Compound  Space group  System  Functional  Volume [A^3/atom]  expt.
C26H36N4O6  P-1  -  r2SCAN+rVV10  8  -
Hf4Pb2C3 (hafnium lead carbide)  P-6m2  nonmagnetic calculation  r2SCAN meta-GGA  17  -
Sc6PdAg5 intermetallic  Cmmm  -  r2SCAN meta-GGA  20  -
Sr3V1.5Mn0.5O7  I4/mmm  random mixed crystal  r2SCAN+U  13  -
NbAg4 intermetallic  I4/m  (001) biaxial strain, ε = -1%  HSE06 hybrid DFT  17  -
Mg2Pt5CuB2 (magnesium platinum copper boride)  P4/mbm  -  r2SCAN meta-GGA  13  -
LaPtGe3  P2/m  -  r2SCAN meta-GGA  21  -
LaMn8P5  Pmmn  -  r2SCAN meta-GGA  14  -
HfZrNbSb (hafnium zirconium niobium antimonide)  I4/mmm  -  r2SCAN meta-GGA  21  -
YSrBaSbO6  F-43m  -  r2SCAN meta-GGA  15  -
ZrCuAl5 intermetallic  P4/mmm  -  r2SCAN meta-GGA  17  -
ZnO2 (zinc dioxide)  Pa-3  (110) biaxial strain, ε = -0.5%  DFT (PBEsol)  10  -
LiZrSe2 (lithium zirconium selenide)  P-3m1  -  r2SCAN meta-GGA  20  -
HfNb2AlC2 (hafnium niobium aluminum carbide)  P6_3/mmc  -  DFT (PBEsol)  14  -
PrCrO4  I41/amd  -  PET-OMat-S (machine-learned potential)  15  volume = 14.45 Å³/atom (diffraction)
AgPtF5 (silver platinum fluoride)  C2/c  -  r2SCAN meta-GGA  15  -
MoW18NS34  P3m1  -  r2SCAN+rVV10  18  -
WSb2F  P1  -  r2SCAN+rVV10  23  -
As4Se4 (arsenic monoselenide)  P2_1/c  -  r2SCAN+rVV10  27  volume = 26.63 Å³/atom (diffraction)
NiGeWO6  P2/c  -  r2SCAN+U  10  -
Ba2In2Sn2As (barium indium tin arsenide)  C2/m  -  r2SCAN meta-GGA  33  -
Hg5MgSe4Te2  P3m1  (0001) biaxial strain, ε = -2%  DFT-LDA  29  -
ordered W1.5Mo0.5AlC  P3m1  -  WC  13  -
Y2InGe2 (yttrium indium germanide)  P4/mbm  -  r2SCAN meta-GGA  23  -